Task: estimate the GGA-PBEsol result for NaTaO3 [R3c].
Answer: static permittivity 138
In the lab, NaTaO3 (Pnma) shows a static permittivity of 113.8 (polycrystal, microwave measurement at 3.52 GHz).

Task: estimate the GGA-PBE result for CeRh2Ir [P4/mmm].
Answer: energy of formation -0.6 eV per atom

Q: What does r²SCAN give for NiRhBe2 [Fm-3m] (no spin)?
A: The density is 7.75 g/cm³, the cohesive energy is 5.03 eV/atom and the states at Fermi level is 0.27 per eV per atom.

Q: What does r2SCAN+rVV10 give for orthorhombic cesium mercury manganese chloride CsHgMnCl5 [Imma]?
A: The largest atomic moment is 4.35 μB, the magnetisation is 0.00 T and the lead of parallel spins over the best other order is -44 meV per magnetic atom.

Task: estimate the HSE result for orthorhombic cadmium indium bromide CdInBr3 [Pnma].
Answer: theoretical band gap 3.0 eV

Q: What does HSE06@PBE give for zinc-blende AlAs [F-43m]?
A: The theoretical band gap is 2.1 eV.
In the lab, it shows a band gap of 2.16 eV (approximate).

Q: What does PBE0@PBE give for a sheet of As2Se3 (+1.2% uniaxial strain in its plane, at right angles to a shortest lattice vector)?
A: The theoretical band gap is 1.8 eV.

Q: What does GGA-PBE give for PbNiF8 [P-1]?
A: The energy of formation is -1.6 eV per atom.

Task: estimate the r²SCAN result for orthorhombic titanium manganese platinum antimonide TiMn2Pt3Sb3 [Imm2].
Answer: volume 20 Å³ per atom

Q: What does r2SCAN+U give for rutile-type VF2?
A: The density is 3.94 g/cm³ and the energy above competing phases is -142 meV/atom.
Experimentally, it has a density of 3960 kg/m³, or 3.96 g/cm³ (tetragonal).

Task: estimate the GGA-PBEsol result for monoclinic Ca2GeSn3O6 [Cm].
Answer: energy of formation -1.8 eV per atom

Q: What does HSE give for cubic lithium cobalt sulfide Li3CoS4 [P-43m]?
A: The theoretical least direct gap is 2.22 eV.

Q: What does r²SCAN give for monoclinic nickel phosphide Ni4P11 [Cm]?
A: The net moment is 0.0 μB per atom.

Task: estimate the r2SCAN+rVV10 result for tetragonal magnesium manganese arsenide MgMn2As2 [P42/nmc].
Answer: density 4.40 g/cm³ and cohesive energy 3.51 eV/atom

Task: estimate the PET-OMAD-S (machine-learned potential) result for tetragonal GeSi3 [P-4m2] (remark: without LO-TO splitting).
Answer: top optical phonon 482 cm⁻¹
In experiments on Si0.75Ge0.25 (diamond-type random alloy, Fd-3m), the highest zone-centre phonon is 502 cm⁻¹ (film, 300 K, Raman scattering).

Q: What does HSE give for rhombohedral zinc hafnium nitride ZnHfN2 [R-3m]?
A: The net moment is 0.0 μB per atom.

Q: What does r2SCAN+rVV10 give for trigonal barium cobalt rhodium nitride Ba2CoRhN2 [P-3m1]?
A: The density is 5.25 g/cm³, the energy above competing phases is 60 meV/atom and the cohesive energy is 4.68 eV/atom.

Task: estimate the GGA-PBE result for cubic indium tin telluride InSn3Te4 [Pm-3m].
Answer: net moment 0.0 μB per atom

Q: What does r²SCAN give for orthorhombic In3AsSe2S [Pmn21]?
A: The mean electron mass is 0.16 electron masses.

Q: What does SevenNet-0 (machine-learned potential) give for tetragonal HfTiCN [P4/mmm]?
A: The volume is 11 Å³ per atom.

Q: What does VASP (PBEsol with hybrid band edges) give for CuBr:Na ([Na] = 10^16 cm⁻³, growth temperature 190 °C, anion share 0.7)?
A: The log10 of the holes per cm³ is 15.14, the acceptor level is 0.238 eV, the log10 of the compensating charge per cm³ is 19.19, the log10 of the solubility per cm³ is 17.75 and the supersaturation is -0.161 eV.

Q: What does r²SCAN give for orthorhombic barium iron gold oxide Ba2FeAuO5 [Pmmm]?
A: The density is 7.72 g/cm³, the energy above competing phases is 70 meV/atom, the cohesive energy is 4.87 eV/atom and the states at Fermi level is 0.09 per eV per atom.

Task: estimate the DFT code (r2SCAN) result for GaAs:Be ([Be] = 10^17 cm⁻³, growth temperature 750 °C, anion share 0.6) (remark: in holes, at the solubility limit).
Answer: log10 of the doping limit per cm³ 20.64

Q: What does r²SCAN give for monoclinic calcium aluminum oxide CaAl2O4 [P21/c]?
A: The density is 3.00 g/cm³, the energy above competing phases is 10 meV/atom and the cohesive energy is 6.26 eV/atom.
Measurements on CaAl2O4 (P21/c) find a density of 2.98 g/cm³.

Q: What does our DFT code (PBEsol) give for HfO2: polar orthorhombic HfO2 with 1 C and 3 Si added, and 3 Hf removed, structure 2ddf52?
A: The energy from the start is -0.83 eV.

Task: estimate the r2SCAN+U result for monoclinic titanium vanadium fluoride TiVF6 [P21/c].
Answer: theoretical least direct gap 1.08 eV

Q: What does GGA-PBEsol give for hexagonal thorium platinum phosphide ThPtP [P-6m2] (wavelength: 633, thickness: 10)?
A: The yellowness b* is 7, the chroma C* is 8, the share of sunlight that a flat surface absorbs is 51 %, the transmittance of daylight through a film 10 nm thick is 25 %, the width of the hyperbolic range of photon energy is 0.38 eV and the contrast of the reflectance between polarisations at 633 nm is 12 points.

Q: What does r2SCAN+rVV10 give for hexagonal strontium tin chloride SrSn2Cl6 [P-62m]?
A: The density is 4.07 g/cm³, the energy above competing phases is 38 meV/atom and the cohesive energy is 3.61 eV/atom.

Task: estimate the r²SCAN result for monoclinic Sc4NiPt intermetallic [P21/m].
Answer: theoretical band gap 0.0 eV

Q: What does r2SCAN+rVV10 give for Ca2Pt2Cd [Immm]?
A: The density is 8.83 g/cm³, the cohesive energy is 4.46 eV/atom and the states at Fermi level is 0.41 per eV per atom.

Q: What does r²SCAN give for hexagonal zirconium platinum silicide ZrPtSi [P63mc]?
A: The density is 10.12 g/cm³, the energy above competing phases is 101 meV/atom, the cohesive energy is 6.48 eV/atom and the states at Fermi level is 0.22 per eV per atom.

Task: estimate the GGA-PBEsol result for tetragonal Ge2Si [I41/amd] (+3% biaxial strain in the (001) plane).
Answer: lattice constant a 4.081 Å, lattice constant c 16.36 Å, density 4.228 g/cm³, mean distance to the nearest neighbour 2.440 Å, shortest distance from Ge to its first shell of neighbours 2.440 Å and longest distance from Ge to its first shell of neighbours 2.481 Å